Crystal  Symmetry  System  expt.  Method  Result
beta-TeO3  -  -1.2% (0001) biaxial strain  unstrained TeO3 (R-3c): a = 4.908, c = 13.061 Å (diffraction), density 5.07 g/cm³  r²SCAN  a-axis length 4.877 Å; lattice parameter c 13.16 Å; ρ 6.456 g/cm³; average nearest-neighbour interatomic distance 1.912 Å; shortest center-to-vertex distance in the Te coordination polyhedron 1.912 Å; first-shell Te bond distance (max.) 1.912 Å
cubic perovskite PbTiO3  -  -  a = 3.97 Å (cubic); PbTiO3 (macedonite, tetragonal, P4mm): density 7.82 g/cm³ (natural mineral)  r²SCAN  a-axis length 3.940 Å; ρ 8.231 g/cm³; average nearest-neighbour interatomic distance 2.133 Å
Y5ScGa2O2  Amm2, #38  -  -  PBEsol  a-axis length 9.127 Å; lattice parameter b 3.560 Å; lattice parameter c 12.13 Å; ρ 5.570 g/cm³; average nearest-neighbour interatomic distance 2.467 Å
SrPtIn4  P2_1/m, #11  -  -  PBEsol  a-axis length 4.557 Å; lattice parameter b 7.433 Å; lattice parameter c 8.790 Å
Cu3In4Sn  P4mm, #99  -  -  r²SCAN  a-axis length 3.178 Å; lattice parameter c 15.59 Å; ρ 8.110 g/cm³; average nearest-neighbour interatomic distance 2.854 Å
C16H6S6  C2/c, #15  P = 3 GPa  C16H6S6 (C2/c): a = 33.689, b = 3.883, c = 11.105 Å (160 K, X-ray diffraction, on the paper's own axes)  r²SCAN+D3(BJ)  a-axis length 32.89 Å; lattice parameter b 3.606 Å; lattice parameter c 10.58 Å; ρ 2.108 g/cm³; average nearest-neighbour interatomic distance 1.328 Å; shortest center-to-vertex distance in the S coordination polyhedron 1.716 Å
LaPtNiAl  R3m, #160  -  -  r²SCAN  a-axis length 4.261 Å; lattice parameter c 15.15 Å; ρ 8.778 g/cm³; average nearest-neighbour interatomic distance 2.641 Å
B27 TiSi  -  -  a = 6.55, b = 3.64, c = 4.99 Å (published cell of synthetic TiSi, on the paper's own axes)  r²SCAN+rVV10  a-axis length 6.492 Å; lattice parameter b 3.626 Å; lattice parameter c 4.982 Å
B2 PdCu  -  Hf-for-Cu substitution, doped with 6.25% hafnium  -  r²SCAN  a-axis length 3.001 Å; mean dopant–neighbour distance over the 8 closest atoms 2.640 Å; relative change in mean atomic volume 1.795 %
BaV3O8  P2_1/m, #11  Ga-for-vanadium substitution (site 3 of 3), 1 of 12 replaced  -  r²SCAN  a-axis length 7.416 Å; lattice parameter b 5.515 Å; lattice parameter c 8.236 Å; mean distance between the dopant and the closest atom 1.838 Å; relative change in mean atomic volume 0.011 %
YHf2Al4  I4/mmm, #139  -  -  r²SCAN  a-axis length 6.989 Å; lattice parameter c 5.750 Å; ρ 6.548 g/cm³; average nearest-neighbour interatomic distance 2.797 Å; shortest center-to-vertex distance in the Y coordination polyhedron 3.034 Å; first-shell Y bond distance (max.) 3.034 Å
tephroite (Mn2SiO4)  -  -  a = 10.601 Å (polycrystal, X-ray diffraction, on the paper's own axes)  r²SCAN+D4  a-axis length 10.481 Å; lattice parameter b 6.235 Å; lattice parameter c 4.882 Å
Sr2Ti2Sb2OF2  I4/mmm, #139  -  a = 4.109 Å  r²SCAN  a-axis length 4.099 Å; lattice parameter c 21.07 Å; ρ 5.335 g/cm³; average nearest-neighbour interatomic distance 2.424 Å; shortest center-to-vertex distance in the Sr coordination polyhedron 2.480 Å; first-shell Sr bond distance (max.) 2.480 Å
Ti5Ge3  P6_3/mcm, #193  -  a = 7.54, c = 5.22 Å (D8_8)  r²SCAN0  a-axis length 7.498 Å; lattice parameter c 5.187 Å
Ag5Al4  P-1, #2  -  -  r²SCAN  a-axis length 5.014 Å; lattice parameter b 5.016 Å; lattice parameter c 6.954 Å; ρ 7.280 g/cm³; average nearest-neighbour interatomic distance 2.736 Å; shortest center-to-vertex distance in the Ag coordination polyhedron 2.726 Å
Tl3WO3F3  R3, #146  P = 8 GPa  -  HSE06  a-axis length 6.388 Å; lattice parameter c 13.80 Å; ρ 9.216 g/cm³; average nearest-neighbour interatomic distance 2.121 Å; shortest center-to-vertex distance in the Tl coordination polyhedron 2.619 Å; first-shell Tl bond distance (max.) 2.983 Å